| Compound | Symmetry | System | Method | Volume [Å³/atom] | experiment |
|---|---|---|---|---|---|
| CaCd3O4 | Pm-3m | - | PBEsol | 13.1 | - |
| HfNb3Si3Ge | Pm | +1% uniaxial strain along [010] | PBEsol | 16.0 | - |
| RaBaN2H2 | P4mm | - | PBEsol | 17.7 | - |
| PtS | P42/mmc | at 5 GPa | PET-OMAD-S (machine-learned potential) | 17.6 | PtS (P42/mmc) at ambient pressure: volume = 18.36 Å³/atom (diffraction) |
| B2 YZn | - | -1.5% uniaxial strain along [001] | r2SCAN | 22.6 | unstrained YZn (Pm-3m): volume = 22.56 Å³/atom (diffraction) |
| rock-salt CaO | Fm-3m | - | LDA | 13.1 | volume = 13.92 Å³/atom (298 K, diffraction) |
| BaScSiP3 | Cmcm | - | r²SCAN+rVV10 | 22.8 | - |
| NaCl-type SrO | - | - | LDA | 16.3 | volume = 17.01 Å³/atom (diffraction) |
| Pd2F5 | C2221 | - | r2SCAN | 13.1 | - |
| Y5Ru2Ge | I4/mcm | - | r2SCAN | 24.3 | - |
| ThZrO2Se2 | P4mm | - | optB86b-vdW | 17.1 | - |
| ZrTi2Si | I-4 | - | r2SCAN | 17.9 | - |
| Fe2GaIrO6 | R3 | - | r2SCAN | 10.2 | - |
| Pr2Al5Si | Amm2 | - | r2SCAN | 20.9 | - |
| Li2MgIr | P-43m | - | r2SCAN | 14.6 | - |
| Mo5GeB2 | I4/mcm | - | r2SCAN | 12.8 | - |
| EuSe3 | P-421m | - | r²SCAN+rVV10 | 24.6 | - |
| wurtzite CdTe | P63mc | - | PET-MAD-S 1.6 (machine-learned potential) | 35.2 | CdTe (F-43m): volume = 34.01 Å³/atom (diffraction) |
| B2NP | P3m1 | at 4.5 GPa | r2SCAN | 8.6 | - |
| (C2H8N)2(Br2)Br2 | Pmna | - | r²SCAN+D4 | 12.0 | - |
| Sr3P2 | P-3m1 | - | r²SCANh | 31.6 | - |
| NaMnF5 | C2/m | - | r2SCAN | 13.4 | - |
| BaF2 | P63/mmc | - | PBE | 17.7 | BaF2 (Fm-3m): volume = 19.86 Å³/atom (diffraction) |
| LaSn | Pm-3m | - | PBE | 31.3 | - |
| LaLu3O6 | R-3 | - | r²SCANh | 14.4 | - |
| Na2O | Fm-3m | - | LAK | 13.8 | volume = 14.25 Å³/atom (diffraction) |
| Na3PO4 | C2 | - | r²SCAN+rVV10 | 12.8 | - |
| CsTl3I4 | Cmmm | - | r²SCAN+rVV10 | 45.5 | - |
| cubic AlN | F-43m | - | PBEsol | 10.5 | AlN (P63mc): volume = 10.43 Å³/atom (diffraction) |
| L12 YPt3 | - | - | SevenNet-l3i5 (machine-learned potential) | 17.6 | volume = 16.93 Å³/atom (diffraction) |
| wurtzite ZnTe | P63mc | - | LDA | 27.0 | volume = 27.59 Å³/atom (diffraction) |
| LaYO3 | C2/m | - | MACE-MPA-0 (machine-learned potential) | 15.2 | - |